DFT results

Crystal & Symmetry & Case & Functional & Remark & Result & experiment \\
\hline
tetragonal Sr4PbTe5 (strontium lead telluride) & I4/mmm & - & r2SCAN & - & calculated Eg (direct) 1.720 eV & - \\
B2 NiMn & - & - & r2SCAN & - & net magnetic moment μ 2.4 μB/atom & - \\
rhombohedral KIn3Cr2O8(OH)6 & R-3m & - & r2SCAN & - & wavenumber of the most intense infrared band 898 cm-1; intensity of the strongest IR band 3627 km/mol; sum of infrared (IR) band intensities 16136 km/mol; highest longitudinal-optic (LO) polar mode frequency 3623 cm-1 & - \\
tetragonal intermetallic AgAu2Bi2 & P4/mbm & - & r2SCAN & - & worst-axis ρ0λ 15.5 ×10⁻¹⁶ Ω m² & - \\
orthorhombic intermetallic ScV6Ga6 & Immm & - & r2SCAN & - & Ga 4p orbital occupancy per atom 2.3; occupied Ga 4p band center relative to the Fermi level -2.57 eV & - \\
monoclinic C14H8N2S2 & P2_1/c & - & r2SCAN+rVV10 & - & splitting of the top two valence bands 0.08 eV & - \\
Ba2MnPoO6 & Fm-3m & - & r2SCAN+U & - & electric field gradient asymmetry η at the manganese nucleus 0.00; electric field gradient asymmetry η at the polonium nucleus 0.00 & - \\
rhombohedral CsK2Ag3Sb2 (cesium potassium silver antimonide) & R-3m & - & r2SCAN+rVV10 & - & E above hull 0.0 meV atom⁻¹; cohesive energy of the solid 2.64 eV atom⁻¹; mass density 5.09 g/cm3; ΔHf (incl. SOC) -0.425 eV atom⁻¹ & - \\
orthorhombic Fr2VSe3 (francium vanadium selenide) & Cmcm & - & r2SCAN+rVV10 & - & E above hull 20 meV atom⁻¹; mass density 5.83 g/cm3; ΔHf (incl. SOC) -1.233 eV atom⁻¹ & - \\
CaPt4Ga6 & P-6m2 & - & r2SCAN & - & worst-axis ρ0λ 19.8 ×10⁻¹⁶ Ω m² & - \\
orthorhombic intermetallic Mg8PdCu2 & Immm & - & r2SCAN & - & magnitude of CQ(Cu) 4.51 MHz; maximum copper nuclear quadrupole resonance (NQR) frequency 2.51 MHz & - \\
monoclinic intermetallic Zr2SnPt & C2/m & superlattice with 4/4 periodicity & r2SCAN & - & density of states N(E) averaged over approximately EF ± 0.4 eV 0.604 states/eV per atom & - \\
tetragonal intermetallic CoCu8 & I4/mmm & - & PBEsol & - & frequency of the lowest Γ-point optical mode (negative values denote imaginary frequencies) 153.7 cm-1 & - \\
orthorhombic SrPtS3 (strontium platinum sulfide) & Pnma & - & r2SCAN shifted to the HSE06 gap & - & calculated onset–gap separation (E_onset − E_gap) 0.66 eV; threshold energy for direct absorption of 10 per micrometer 2.09 eV; direct contribution to the absorption coefficient at 589 nm 11 per μm; ideal PCE at 0.5 μm absorber thickness (direct transitions only) 14.2 % & - \\
orthorhombic BaLaCuSe3 (barium lanthanum copper selenide) & Cmcm & - & r2SCAN+rVV10 & - & mean Bader basin volume V_Bader of Ba 27.3 Å³; mean Bader basin volume V_Bader of La 21.3 Å³; mean Bader basin volume V_Bader of Cu 15.4 Å³; mean Bader basin volume V_Bader of Se 33.8 Å³ & - \\
orthorhombic Sr3Ni7N4 (strontium nickel nitride) & Immm & j: 0.0, double counting: fixed, bands: pbesol, kelvin: 600 & PBEsol+DMFT at 600 K with J = 0 eV and a fixed double counting, paramagnetic & - & band gap of the paramagnetic state from DMFT 0.0 eV; DMFT mass enhancement 1.81; DMFT electronic specific heat coefficient per formula unit 70.0 mJ/(mol K²); largest long-lived local moment along one axis in paramagnetic DMFT 0.26 Bohr magnetons; largest DMFT instantaneous on-site magnetic moment (z component) 1.05 Bohr magnetons & - \\
orthorhombic intermetallic ThGa & Pnma & - & r2SCAN & - & orbital-resolved DOS at EF for Th 6d (eV⁻¹ per Th atom) 0.89; orbital-resolved DOS at EF for Th 5f (eV⁻¹ per Th atom) 0.19; orbital-resolved DOS at EF for Ga 4s (eV⁻¹ per Ga atom) 0.022; orbital-resolved DOS at EF for Ga 4p (eV⁻¹ per Ga atom) 0.25 & - \\
trigonal CuSnSb (copper tin antimonide) & P3m1 & - & HSEsol & - & calculated energy band gap 0.0 eV & - \\
rhombohedral CdGaSbS & R3m & -0.8% equibiaxial strain in (11-20) & MS-PBEl & - & E(ε) − E(0) 1.286 meV atom⁻¹; mean in-plane stress (negative in compression) -0.851 GPa & - \\
ZrZn & P4/mmm & - & LDA & - & volume 17 Å3/atom & ZrZn (Pm-3m): volume = 18.56 Å³/atom (diffraction) \\
monoclinic Nb2FeRuAs2 (niobium iron ruthenium arsenide) & Pm & - & r2SCAN shifted to the HSE06 gap & - & calculated onset–gap separation (E_onset − E_gap) 0.99 eV; threshold energy for direct absorption of 10 per micrometer 2.30 eV; direct contribution to the absorption coefficient at 589 nm 1.5 per μm; ideal PCE at 0.5 μm absorber thickness (direct transitions only) 12.7 % & - \\
SrMn3O6 & Cc & - & r2SCAN+U & - & 300 K effective density of valence-band states NV 6.9e+20 cm⁻³; E(VB) − E(VB−1) in the spin channel of the valence-band maximum 0.00 eV; energy spacing ΔE between the α- and β-spin valence-band tops 1.24 eV & - \\
orthorhombic Ti2Bi3Sb (titanium bismuth antimonide) & Fmm2 & - & r2SCAN & - & orbital-resolved DOS at EF for Ti 3d (eV⁻¹ per Ti atom) 0.47; orbital-resolved DOS at EF for Bi 6s (eV⁻¹ per Bi atom) 0.009; orbital-resolved DOS at EF for Bi 6p (eV⁻¹ per Bi atom) 0.18; orbital-resolved DOS at EF for Sb 5s (eV⁻¹ per Sb atom) 0.008; orbital-resolved DOS at EF for Sb 5p (eV⁻¹ per Sb atom) 0.16 & - \\
RuCo3 & R-3m & - & SevenNet-l3i5 (machine-learned potential) & without LO-TO splitting & ω_max(Γ) 278 cm-1 & - \\
monoclinic intermetallic VPd6Au3 & P2_1/m & - & r2SCAN & - & orbital-resolved DOS at EF for V 3d (eV⁻¹ per V atom) 1.73; orbital-resolved DOS at EF for Pd 4d (eV⁻¹ per Pd atom) 0.51; orbital-resolved DOS at EF for Au 5d (eV⁻¹ per Au atom) 0.15 & - \\
orthorhombic intermetallic Pt2Ni2CuRu3 & Fmmm & +2% equibiaxial strain in (001) & PET-MAD-S 1.6 (machine-learned potential) & - & frequency of the lowest Γ-point optical mode (negative values denote imaginary frequencies) 46.97 cm-1 & - \\
tetragonal Sr2PdZn4Si3 (strontium palladium zinc silicide) & P-4m2 & - & r2SCAN & - & L* (CIELAB colour) 76; a* coordinate in CIELAB color space 1; yellowness (b*) -6; chroma in the CIE L*a*b* colour space 6 & - \\
monoclinic Cs3Ta2Ni3S8 (cesium tantalum nickel sulfide) & C2 & - & r2SCAN+rVV10 & - & onset of opposite-spin states below the top of the valence band 0.43 eV; conduction band edge splitting ΔEc between spin channels 1.47 eV & - \\
monoclinic CH3NH3InI3 & Pm & - & r2SCAN+rVV10 & - & fraction of daylight transmitted by a 10-nm-thick film 86 %; width of the hyperbolic region 0.36 eV; avg. Im ε_inter for λ from 800 to 2500 nm 0.00 & - \\
YZr2Ga & Cmcm & - & r2SCAN & - & elastic tensor component C44 40.1 GPa; elastic tensor component C55 50.2 GPa; elastic tensor component C66 41.4 GPa & - \\
triclinic Ca10Al6Si13N30 & P1 & - & r2SCAN & - & me* at 20° from b 0.89 m₀; me* (20° from [100]) 1.4 m₀ & - \\
siderite (FeCO3) & R-3c & - & revPBE & - & ε_inf 4.71 & - \\